Calculated properties

## amorphous aluminum hafnium oxide (Hf/(Al+Hf) = 0.49)
r2SCAN+rVV10 results
remark: a learned potential made the glass; this method failed its lab check; its conductivities tend to be low
thermal conductivity at 300 K from Allen-Feldman theory: 0.889 W/m·K
thermal diffusivity α at 300 K: 0.352 mm²/s

## Mo2SSe7W2 (Cm, no. 8), -1% uniaxial strain along [001]
PET-MAD-S 1.6+D3(BJ) (machine-learned potential) results
remark: without LO-TO splitting
ω_max(Γ): 400 cm^-1

## Mn5Te8 (C2/m, no. 12)
r2SCAN+rVV10 results
Mn–Te nearest-neighbor distance: 2.71 Å

## C8H10CuN8O6 (P-1)
r2SCAN+rVV10 results
saturation magnetic polarisation Js: 0.036 T

## Ag4Se2Te3 (C2/m, no. 12)
r2SCAN+rVV10 results
density of states at the Fermi energy: 0.25 per eV per atom

## zircon-type ZrSiO4, substitutional lanthanum impurity at the zirconium site neighboring a substitutional nitrogen impurity at the oxygen site
HSE06 results
remark: La_Zr–N_O(+5) may not be converged; the host may rearrange around La_Zr–N_O(+5); shallow levels aren't counted
highest stable charge state: 5 e

## Zr3AlS (Cmcm)
LDA results
electronic density of states near the Fermi level (within about 0.2 eV): 0.795 states/eV per atom

## AsFeTi (P4/nmm, no. 129)
r2SCAN results
As 4p orbital occupancy per atom: 4.0
normalized first moment of the occupied As 4p projected density of states about EF: -4.81 eV

## CaFe2Al2B (P4/mmm)
r2SCAN results
electric field gradient (EFG) Vzz at aluminum nuclei: -1.01 ×10²¹ V/m²
EFG asymmetry parameter η at the Al site: 0.30
absolute value of eQV_zz/h at the aluminum nucleus: 3.59 MHz
highest-frequency Al NQR line: 1.06 MHz
electric field gradient (EFG) Vzz at boron nuclei: 1.67 ×10²¹ V/m²
EFG asymmetry parameter η at the B site: 0.01

## MgBeSi2P4 (I-4)
HSE06 results
calculated minimum direct energy gap: 1.96 eV
calculated density: 2.37 g/cm³
formation energy with respect to competing phases: 55 meV per atom

## Bi2Se4Sn (R-3m, no. 166)
HSE06 + spin-orbit coupling results
Seebeck tensor component Saa at 300 K without doping: -143 uV/K
Seebeck tensor component Saa at 600 K without doping: -55 uV/K
Seebeck tensor component Saa at 900 K without doping: -32 uV/K
undoped thermopower at 300 K with ∇T along c: 227 uV/K
undoped thermopower at 600 K with ∇T along c: 269 uV/K
undoped thermopower at 900 K with ∇T along c: 300 uV/K

## Pt3Sn(0001) slab (P6_3/mmc, no. 194), 6.9 Å film
HSE12s results
remark: doubtful: it includes the strain energy of another functional's geometry
E_surf: 1.32 J m-2

## Nd5Se7 (C2/m)
r2SCAN results
shear elastic modulus: 30 GPa
modulus of elasticity: 77 GPa

## Bi2CsPbTl (I-4m2, no. 119)
HSE06 results
bandgap calculated with spin–orbit coupling (SOC): 0.00 eV

## Au4Ba2Ga3Sb (P-4m2, no. 115)
r2SCAN results
calculated density: 9.69 g/cm³

## CdS5Zn4 (R3m, no. 160)
r2SCAN+rVV10 results
V/N: 20.4 Å³ per atom

## VNiBi (P63/mmc)
PBEsol results
remark: not the ground state
magnetization M: 0.42 μ_B/atom

## AgCl5PuTl (C2/c, no. 15)
r2SCAN+rVV10 results
V/N: 28.9 Å³ per atom

## LaMn2Si2 (I4/mmm, no. 139)
r2SCAN results
maximum sphere-projected spin moment: 3.53 μB
expt.: ordered moment = 2.74 μB (for Mn, 4.2 K, neutron powder diffraction)

## Br6ReTl2 (Fm-3m, no. 225)
r2SCAN+rVV10 results
modulus of the Re atomic spin moment with SO coupling: 1.88 μB

## Ti2Ru5AlB2 (P4/mbm)
r2SCAN results
volume-normalized absorption cross section of a small nanosphere in water (400–700 nm): 8.5 μm²/μm³
volume-normalized absorption cross section of a small nanosphere in water (700–1350 nm): 5.2 μm²/μm³

## CsH5Si (Imma, no. 74)
r2SCAN results
E_form: -0.14 eV/atom

## barium iodate (C2/c, no. 15), at 300 K
r2SCAN results
frequency below which phonons contribute 50% of κL: 37 cm^-1
frequency below which phonons contribute 90% of κL: 151 cm^-1

## Cu3Au-type Pt3V, +3% biaxial strain in the (001) plane, other dimensions held
PBEsol+DMFT results
largest screened d-shell local moment in the paramagnetic phase: 1.426 μB
largest instantaneous d-shell magnetic moment: 2.254 μB
quasiparticle mass renormalization: 2.163